First-principles data

Formula  Space group  Case  Method  Volume [Å³ per atom]  expt.
B1 SrTe  -  P = 1 GPa  LDA  34.1  -
α-RbAlF4  No. 127  -  PBE  14.6  volume = 13.75 Å³/atom (diffraction)